Calculated properties

Cs2NaVO4 [P21/m, #11]
functional: DFT (PBE)
average volume per atom: 20 Å3/atom
lab value: volume 20.14 Å³/atom (diffraction)

alpha-cristobalite silicon dioxide
functional: r2SCAN meta-GGA
directionally averaged hole effective mass (harmonic mean): 1.863 m₀

Ba3Bi2TeO9 [C2, #5]
functional: HSE06 with spin-orbit coupling
HSE06 band-gap energy (SOC included): 1.76 eV
HSE06 spin splitting at the valence band maximum: 87 meV
HSE06 Rashba coefficient αR at the VBM: 0.30 eV Å
HSE06 share of the spin texture along one axis near the VBM: 69 %
overall proportion of VBM spin polarization along one axis from HSE06: 69 %
spin splitting at the bottom of the conduction band with the HSE06 hybrid functional: 10 meV

ZrTi2Os3 [P4/mmm]
functional: r2SCAN meta-GGA
average volume per atom: 16 Å3/atom

Pb2Pt3O8 [C2/m, #12]
functional: r2SCAN meta-GGA
average volume per atom: 15 Å3/atom

CsGeH3 [P21/m, #11]
functional: HSE06 hybrid DFT
theoretical smallest direct band-gap energy Eg,dir: 3.36 eV

LuZnGaO4 [P2/m, #10]
functional: DD-r2SCANH with spin-orbit coupling
theoretical energy band gap: 5.0 eV

delta-titanium dihydride [Fm-3m, #225]
functional: DFT (PBEsol)
N(E) within ~0.2 eV of EF: 0.562 states/eV per atom
average Fermi velocity: 1.948 10⁵ m/s
Drude ħω_p (rms average over x, y and z): 2.952 eV
directionally averaged resistivity–mean free path product: 10.65 10⁻¹⁶ Ω m²

BaLaCoPdO6 [R-3, #148]
functional: r2SCAN+U
density ρ: 6.93 g/cc

Sc2ReTc3 [P63/mmc, #194]
functional: r2SCAN meta-GGA
average volume per atom: 17 Å3/atom

CsCl-type ruthenium monosilicide [Pm-3m, #221], -1.5% uniaxial strain along [110]
functional: PET-OMAD-S (machine-learned potential)
frequency of the lowest Γ-point optical mode (negative values denote imaginary frequencies): 216.9 cm-1

manganese dioxide [C2/m, #12]
functional: r2SCAN+U
remark: the magnetic order is undecided
maximum on-site magnetic moment: 2.71 μB
magnetic polarization J: 0.58 T
ferromagnetic stabilization energy relative to the lowest competing magnetic order: -3 meV per magnetic atom
lab value: MnO2 (P42/mnm): ordered moment 2.34 μB (for Mn)

Y2PtAs [Cmcm, #63]
functional: r2SCAN meta-GGA
density ρ: 7.87 g/cc
energy above the lowest-energy combination of other phases: 92 meV/atom
cohesive energy of the solid: 5.69 eV per atom
density of states at the Fermi level: 0.62 per eV per atom

vanadium(III) fluoride [R-3c, #167]
functional: r2SCAN meta-GGA
maximum on-site magnetic moment: 1.53 μB
magnetic polarization J: 0.46 T
ferromagnetic stabilization energy relative to the lowest competing magnetic order: 4 meV per magnetic atom

TlSiH2Cl [P21/m, #11]
functional: r2SCAN+rVV10
density ρ: 4.17 g/cc
energy above the lowest-energy combination of other phases: 56 meV/atom
cohesive energy of the solid: 3.06 eV per atom

Er2Pt(110) [Fm-3m, #225]
functional: r2SCAN meta-GGA
vacuum work function: 2.9 eV